Computed values

Compound & Symmetry & System & measured & Functional & Result \\
\hline
marcasite-type ruthenium diarsenide & - & -1% biaxial strain in the (001) plane & unstrained RuAs2 (Pnnm): thermal conductivity = 16 W/(m K) (polycrystal, 295 K, laser flash) & DFT-PBEsol & lowest optical phonon at the zone centre (negative if imaginary) 130.0 cm⁻¹; mean lattice thermal conductivity at 300 K 41.55 W/(m K); mean lattice thermal conductivity at 300 K with a single isotope of each element 44.34 W/(m K) \\
AlB2-type tantalum diboride & - & -3% biaxial strain in the (11-20) plane, other dimensions held & - & PET-MAD-S 1.6 (machine-learned potential) & lowest optical phonon at the zone centre (negative if imaginary) 441.6 cm⁻¹ \\
cubic Ca3GeO & No. 221 & on the lattice of Ca3PbO & - & revPBE+D3(BJ) & lowest optical phonon at the zone centre (negative if imaginary) 92.48 cm⁻¹ \\
tetragonal VWGeSi3 & No. 99 & - & - & PET-OMat-S (machine-learned potential) & lowest optical phonon at the zone centre (negative if imaginary) 140.0 cm⁻¹ \\
NiTiGe half-Heusler & - & at 12 GPa & - & DFT-PBEsol & lowest optical phonon at the zone centre (negative if imaginary) 275.4 cm⁻¹; mean lattice thermal conductivity at 300 K 33.64 W/(m K); mean lattice thermal conductivity at 300 K with a single isotope of each element 37.39 W/(m K) \\
1T-palladium ditelluride & - & - & resistivity = 36.8 μΩ cm (CdI2-type trigonal, single crystal, in the basal plane, 300 K, four-probe resistivity), resistivity = 23 μΩ cm (single crystal, 295 K, electrical transport), electron–phonon coupling constant = 0.572 (by McMillan's formula, McMillan equation) & DFT-PBEsol & lowest optical phonon at the zone centre (negative if imaginary) 81.13 cm⁻¹; resistivity from phonons at 300 K (in the basal plane) 16.76 μΩ cm; resistivity from phonons at 300 K (along c) 20.56 μΩ cm; electron-phonon coupling constant λ 0.534; electrons' mean free path at 300 K 8.123 nm \\
MgO & Fm-3m & -1.2% biaxial strain in the (001) plane & - & DFT-PBEsol & lowest optical phonon at the zone centre (negative if imaginary) 356.1 cm⁻¹ \\
hexagonal lanthanum yttrium oxide & No. 187 & - & - & PET-OMAD-S (machine-learned potential) & lowest optical phonon at the zone centre (negative if imaginary) 81.92 cm⁻¹ \\